Computed values

zircon-type ScVO$_4$ (space group I4$_1$/amd, No. 141)
functional: GGA-PBEsol
direction-averaged CLTE at room temperature: 5.425 ×10⁻⁶ K⁻¹
Grüneisen parameter at room temperature: 1.000
Cp (300 K): 111.06 J/(mol K)
standard entropy at 298.15 K: 110.82 J/(mol K)
observed: linear thermal expansion coefficient 3.9 10⁻⁶/K (zircon, along a, 293 to 1473 K, high-temperature XRD)

La$_2$Ru$_3$Si (space group R$\bar{3}$m, No. 166)
functional: r²SCAN
ΔE$_{hull}$: 76 meV per atom
cohesive energy: 5.68 eV atom⁻¹
electronic density of states at the Fermi level N(E$_F$): 0.67 per eV per atom
Sommerfeld parameter γ from the bare DOS at E$_F$: 9.42 mJ/(mol K²)
D$_{calc}$: 9.14 g/cm^3

ordered CdTe$_{0.5}$S$_{0.5}$ (space group P$\bar{4}$m2, No. 115)
functional: r2SCAN+rVV10
heat capacity C$_v$ at 50 K: 22.0 J/(mol K)
heat capacity C$_v$ at 100 K: 35.8 J/(mol K)
heat capacity C$_v$ at 200 K: 45.2 J/(mol K)
heat capacity C$_v$ at 298 K: 47.6 J/(mol K)
heat capacity C$_v$ at 600 K: 49.4 J/(mol K)
heat capacity C$_v$ at 1000 K: 49.6 J/(mol K)

Ba$_3$Fe$_2$O$_5$Te (space group P4/mmm, No. 123)
functional: r²SCAN
vibrational entropy at 50 K: 32 J/(mol K)
vibrational entropy at 100 K: 102 J/(mol K)
vibrational entropy at 200 K: 226 J/(mol K)
vibrational entropy at 298 K: 317 J/(mol K)
vibrational entropy at 600 K: 495 J/(mol K)
vibrational entropy at 1000 K: 632 J/(mol K)

Y$_9$Sb$_7$O$_{24}$ (space group R3m, No. 160)
functional: r2SCAN, harmonic, at constant volume
C$_v$ (r2SCAN, harmonic, T = 298 K): 804 J/(mol K)

RhSi$_4$As$_4$ (space group P1, No. 1)
functional: r²SCAN
ΔE$_{hull}$: 77 meV per atom
cohesive energy: 4.17 eV atom⁻¹
electronic density of states at the Fermi level N(E$_F$): 0.32 per eV per atom
Sommerfeld parameter γ from the bare DOS at E$_F$: 6.84 mJ/(mol K²)
D$_{calc}$: 4.95 g/cm^3

Nb$_2$MoCu (space group P4/mmm, No. 123)
functional: r²SCAN
ΔE$_{hull}$: 88 meV per atom
cohesive energy: 5.59 eV atom⁻¹
electronic density of states at the Fermi level N(E$_F$): 0.90 per eV per atom
Sommerfeld parameter γ from the bare DOS at E$_F$: 8.48 mJ/(mol K²)
D$_{calc}$: 9.03 g/cm^3

ordered Ni$_3$Ge$_{0.5}$Si$_{0.5}$ (space group Fm$\bar{3}$m, No. 225)
functional: r2SCAN, harmonic
high-to-low edge ratio of the lowest-lying vibrational band gap at the r2SCAN level (1 if no gap opens): 1
r2SCAN ZPE: 39.5 meV per atom
DFT (r2SCAN) vibrational entropy at T = 298 K: 108.0 J/(mol K)
r2SCAN harmonic volumetric specific heat at 298 K: 3.52 MJ/(m³·K)

Ba8Pd3Pt2 (space group C2/m)
functional: r²SCAN
ΔE$_{hull}$: 27 meV per atom
cohesive energy: 3.67 eV atom⁻¹
electronic density of states at the Fermi level N(E$_F$): 0.49 per eV per atom
Sommerfeld parameter γ from the bare DOS at E$_F$: 14.8 mJ/(mol K²)
D$_{calc}$: 5.51 g/cm^3
formation energy per atom including spin-orbit coupling: -0.565 eV atom⁻¹

ordered Ni$_2$Ge$_{0.5}$Si$_{0.5}$ (space group Pnma, No. 62)
functional: r²SCAN
ΔE$_{hull}$: 9 meV per atom
cohesive energy: 4.92 eV atom⁻¹
electronic density of states at the Fermi level N(E$_F$): 0.22 per eV per atom
Sommerfeld parameter γ from the bare DOS at E$_F$: 1.53 mJ/(mol K²)
D$_{calc}$: 8.10 g/cm^3

La3RuAg (space group Pnma)
functional: r2SCAN+rVV10, harmonic, at constant volume
C$_v$ (r2SCAN, harmonic, T = 298 K): 123.0 J/(mol K)

MnWP$_2$ (space group P6$_3$/mmc, No. 194)
functional: PBEsol+DMFT
Sommerfeld coefficient γ: 39.996 mJ/(mol K²)

La$_{12}$Co$_5$In (space group Immm, No. 71)
functional: r²SCAN
ΔE$_{hull}$: 32 meV per atom
cohesive energy: 4.17 eV atom⁻¹
electronic density of states at the Fermi level N(E$_F$): 0.65 per eV per atom
Sommerfeld parameter γ from the bare DOS at E$_F$: 27.5 mJ/(mol K²)
D$_{calc}$: 6.70 g/cm^3

Rh8Co (space group I4/mmm), at 8 GPa
functional: PBEsol+DMFT
Sommerfeld coefficient γ: 38.610 mJ/(mol K²)

TaTiVHfS$_8$ (space group P2/m, No. 10)
functional: PBEsol+DMFT
Sommerfeld coefficient γ: 57.41 mJ/(mol K²)

BeGeN2 (space group I-42d)
functional: r²SCAN
vibrational entropy at 50 K: 0.8 J/(mol K)
vibrational entropy at 100 K: 5.6 J/(mol K)
vibrational entropy at 200 K: 22.0 J/(mol K)
vibrational entropy at 298 K: 40.8 J/(mol K)
vibrational entropy at 600 K: 92.0 J/(mol K)
vibrational entropy at 1000 K: 138.0 J/(mol K)

Sc4Ru2CuZn (space group R-3m)
functional: r²SCAN
ΔE$_{hull}$: 31 meV per atom
cohesive energy: 4.75 eV atom⁻¹
electronic density of states at the Fermi level N(E$_F$): 0.58 per eV per atom
Sommerfeld parameter γ from the bare DOS at E$_F$: 10.88 mJ/(mol K²)
D$_{calc}$: 6.29 g/cm^3

Ag$_5$Al$_3$ (space group Pmm2, No. 25)
functional: r²SCAN
ΔE$_{hull}$: 37 meV per atom
cohesive energy: 3.16 eV atom⁻¹
electronic density of states at the Fermi level N(E$_F$): 0.30 per eV per atom
Sommerfeld parameter γ from the bare DOS at E$_F$: 5.60 mJ/(mol K²)
D$_{calc}$: 7.78 g/cm^3

Sr2Ni2Ge (space group C2/c)
functional: r²SCAN
ΔE$_{hull}$: 125 meV per atom
cohesive energy: 3.62 eV atom⁻¹
electronic density of states at the Fermi level N(E$_F$): 0.62 per eV per atom
Sommerfeld parameter γ from the bare DOS at E$_F$: 7.25 mJ/(mol K²)
D$_{calc}$: 5.53 g/cm^3

Hf3Ni2Rh2As4 (space group Pm)
functional: r²SCAN
ΔE$_{hull}$: 54 meV per atom
cohesive energy: 5.45 eV atom⁻¹
electronic density of states at the Fermi level N(E$_F$): 0.55 per eV per atom
Sommerfeld parameter γ from the bare DOS at E$_F$: 14.3 mJ/(mol K²)
D$_{calc}$: 10.58 g/cm^3
formation energy per atom including spin-orbit coupling: -0.838 eV atom⁻¹

ordered GaP$_{0.4}$As$_{0.4}$Sb$_{0.2}$ (space group I$\bar{4}$m2, No. 119)
functional: PET-OMAD-S (machine-learned potential)
min. optical phonon freq. at Γ (imag. as negative): 51.93 cm^-1
direction-averaged CLTE at room temperature: 5.802 ×10⁻⁶ K⁻¹
Grüneisen parameter at room temperature: 0.680
Cp (300 K): 46.06 J/(mol K)
standard entropy at 298.15 K: 65.92 J/(mol K)

Hf$_2$NiGeSi (space group C2/m, No. 12)
functional: r²SCAN
ΔE$_{hull}$: 0.0 meV per atom
cohesive energy: 6.01 eV atom⁻¹
electronic density of states at the Fermi level N(E$_F$): 0.55 per eV per atom
Sommerfeld parameter γ from the bare DOS at E$_F$: 6.45 mJ/(mol K²)
D$_{calc}$: 10.81 g/cm^3
formation energy per atom including spin-orbit coupling: -0.828 eV atom⁻¹

Ba2AgAs (space group Fm-3m)
functional: r2SCAN+rVV10
vibrational entropy at 50 K: 46.8 J/(mol K)
vibrational entropy at 100 K: 102.0 J/(mol K)
vibrational entropy at 200 K: 166.8 J/(mol K)
vibrational entropy at 298 K: 206.0 J/(mol K)
vibrational entropy at 600 K: 275.2 J/(mol K)
vibrational entropy at 1000 K: 326.0 J/(mol K)

ordered Sn$_{0.125}$Ge$_{0.875}$ (space group P$\bar{4}$3m, No. 215)
functional: r²SCAN
heat capacity at constant pressure (T = 300 K): 23.4 J/(mol K)
heat capacity per unit mass at room temperature: 0.298 J/g·K

glassy Co$_{0.6}$Al$_{0.11}$B$_{0.29}$
functional: r²SCAN
remark: a learned potential made the glass
S$_{vib}$(300 K): 2.61 k_B per atom
energy of zero-point motion: 58.0 meV per atom

YbNi$_2$Ge$_2$ (space group I4/mmm, No. 139)
functional: r²SCAN
ΔE$_{hull}$: 0.0 meV per atom
cohesive energy: 4.45 eV atom⁻¹
electronic density of states at the Fermi level N(E$_F$): 0.87 per eV per atom
Sommerfeld parameter γ from the bare DOS at E$_F$: 10.25 mJ/(mol K²)
D$_{calc}$: 9.10 g/cm^3
formation energy per atom including spin-orbit coupling: -0.638 eV atom⁻¹
observed: Sommerfeld coefficient 136 mJ/(mol K²)

β-Ca
functional: r2SCAN with the coupling to phonons
electronic heat capacity coefficient calculated with r2SCAN, after any correction for spin-orbit interaction: 4.39 mJ/(mol K²)
observed: Ca (Fm-3m): Sommerfeld coefficient 2.73 mJ/(mol K²) (low-temperature specific heat)

Sc$_3$Cu$_2$In (space group P4/mmm, No. 123)
functional: r²SCAN
ΔE$_{hull}$: 21 meV per atom
cohesive energy: 4.07 eV atom⁻¹
electronic density of states at the Fermi level N(E$_F$): 0.65 per eV per atom
Sommerfeld parameter γ from the bare DOS at E$_F$: 9.24 mJ/(mol K²)
D$_{calc}$: 5.56 g/cm^3

Mg$_3$Sc$_2$Ru (space group P4/mmm, No. 123)
functional: PBEsol+DMFT
Sommerfeld coefficient γ: 6.624 mJ/(mol K²)

SrMnCoAs$_2$ (space group I$\bar{4}$m2, No. 119)
functional: r²SCAN
ΔE$_{hull}$: 47 meV per atom
cohesive energy: 3.82 eV atom⁻¹
electronic density of states at the Fermi level N(E$_F$): 0.13 per eV per atom
Sommerfeld parameter γ from the bare DOS at E$_F$: 1.55 mJ/(mol K²)
D$_{calc}$: 5.72 g/cm^3

Sr$_2$ScTaO$_6$ (space group P2$_1$/c, No. 14)
functional: r²SCAN
vibrational entropy at 50 K: 16 J/(mol K)
vibrational entropy at 100 K: 61 J/(mol K)
vibrational entropy at 200 K: 152 J/(mol K)
vibrational entropy at 298 K: 225 J/(mol K)
vibrational entropy at 600 K: 379 J/(mol K)
vibrational entropy at 1000 K: 502 J/(mol K)

Th$_2$NiC (space group Cmcm, No. 63)
functional: r2SCAN, harmonic, at constant volume
C$_v$ (r2SCAN, harmonic, T = 298 K): 93.6 J/(mol K)